{"formula": "Ba3O5Si", "sg": "I4/mcm", "xc": "HSE", "volume [Å³ per atom]": 17, "expt.": "volume 16.62 Å³/atom (diffraction)"}
{"formula": "F-43m ZnSe(110) on P-3m1 CaMg2Sb2(0001)", "xc": "r2SCAN+rVV10", "work of separation [J/m²]": 0.640, "shortest distance across [Å]": 2.55, "interface dipole [eV]": 1.04}
{"formula": "Ag2GePdSe4", "sg": "I-4", "xc": "r2SCAN+rVV10", "energy of formation [eV per atom]": -0.1}
{"formula": "Ba2Pt3Si5", "sg": "Ibam", "xc": "r²SCAN", "mean Bader charge (Ba) [e]": 1.24, "mean Bader charge (Pt) [e]": -1.37, "mean Bader charge (Si) [e]": 0.33}
{"formula": "Ga2Al3O8", "sg": "C2/m", "xc": "r²SCAN", "mean phonon frequency (Ga) [cm-1]": 230, "mean phonon frequency (Al) [cm-1]": 387, "mean phonon frequency (O) [cm-1]": 499}
{"formula": "Ce2MgCu2", "sg": "P4/mbm", "xc": "r²SCAN", "resistivity times mean free path along worst axis [×10⁻¹⁶ Ω m²]": 25.7}
{"formula": "ordered CdTe0.75Se0.25", "sg": "P-43m", "xc": "r2SCAN+rVV10", "mean linear thermal expansion (1000 K) [ppm/K]": 4.8, "mean linear thermal expansion (1300 K) [ppm/K]": 4.8}
{"formula": "Al5Co4Ta", "sg": "P4/mmm", "xc": "r²SCAN", "mean Bader charge (Ta) [e]": -0.25, "mean Bader charge (Co) [e]": -2.12, "mean Bader charge (Al) [e]": 1.74}